First-principles data

monoclinic RhSi (P21/c); r2SCAN; lattice constant a 4.562 Å; lattice constant b 4.565 Å; lattice constant c 5.588 Å; cell angle β 114.83 degrees [measured: a = 4.589, b = 4.573, c = 5.524 Å (powder, on the paper's own axes)]
PbAt2, nanosheet, bilayer, 0° twist, At over deeper-lying At; LDA; ionization potential 6.03 eV
monoclinic Na2ZrSe3 (C2/m), neutral selenium vacancy defect (VSe), 8j site at (0.24, 0.18, 0.27), Se-rich conditions; r2SCAN (remark: may be in an excited spin state); formation energy 3.76 eV
rhombohedral La4Ti3O12 (R-3); r2SCAN; volume 12.3 Å³ per atom [measured: volume = 12.33 Å³/atom (diffraction)]
tetragonal SrNiGa6 (P4/mmm); r2SCAN (remark: metallic, and in good metals electrons carry most of the heat); electronic thermal conductivity by Wiedemann Franz at 300 K 50 W/(m K); bulk over shear modulus 1.87; longitudinal sound speed 4.50 km/s; transverse sound speed 2.51 km/s; mean sound speed 2.80 km/s; Debye temperature 316 K; minimum lattice thermal conductivity 0.76 W/(m K)
monoclinic Sc8PdZn2 (C2/m); r2SCAN; bulk modulus 70 GPa
Fe2TiO4 (C2/m); HSE06; computed least direct gap 2.46 eV; density 4.81 g/cm³; energy above competing phases 12 meV/atom [measured: Fe2TiO4 (Fd-3m): band gap = 2.2 eV; Fe2TiO4 (ulvöspinel, Fd-3m): density = 4.78 g/cm³ (specific gravity of mineral)]
Ca2P2O7·2H2O (P-1), electrons; HSE06 + spin-orbit coupling; highest power factor over relaxation time (600 K) 8.5 ×10¹⁰ W/(m K² s); highest power factor over relaxation time (900 K) 15 ×10¹⁰ W/(m K² s)
ScInO3 (R-3), interstitial Sc; r²SCAN with HSE06 band edges (remark: further charges may be stable); zero phonon line (hole capture at charge +2) 3.86 eV; relaxation energy (hole capture at charge +2) 0.99 eV; mean phonon energy (hole capture at charge +2) 64 meV; lower bound on the Huang Rhys factor (hole capture at charge +2) 15.6; classical barrier to nonradiative capture (hole capture at charge +2) 2.07 eV; emission peak if radiative (hole capture at charge +2) 2.87 eV
tetragonal MgCd4O5 (I4/m), p-type carriers; HSE06 + spin-orbit coupling; highest power factor over relaxation time (300 K) 43 ×10¹⁰ W/(m K² s); highest power factor over relaxation time (600 K) 81 ×10¹⁰ W/(m K² s); highest power factor over relaxation time (900 K) 100 ×10¹⁰ W/(m K² s)
orthorhombic TaNbAs2 (Imm2); vdW-DF2 (remark: without LO-TO splitting); highest zone-center phonon frequency 234 cm⁻¹
orthorhombic Ba2BeAs2 (Cmc21); r2SCAN; density 4.671 g/cm³; mean distance to the nearest neighbour 2.678 Å; lattice constant a 4.224 Å; lattice constant b 18.39 Å; lattice constant c 7.934 Å; mean distance from Ba to its 8 nearest neighbours 3.387 Å
trigonal ErSiS (P3m1); r2SCAN; shear modulus 51 GPa; Young's modulus 130 GPa
trigonal RbZnRuBr6 (P312); r²SCAN+rVV10 shifted to the HSE06 gap; refractive index at 589 nm (across c) 1.93; refractive index at 589 nm (along c) 1.96
orthorhombic InAl4As3Sb2 (Imm2), (100) surface plane, thickness t = 8.4 Å; PBEsol; surface electron affinity 4.22 eV
trigonal AlSiS3 (P-31m), absolute temperature 300 K; r²SCAN+rVV10; frequency below which heat is carried in 100 nm grains (50%) 95 cm-1; frequency below which heat is carried in 100 nm grains (90%) 214 cm-1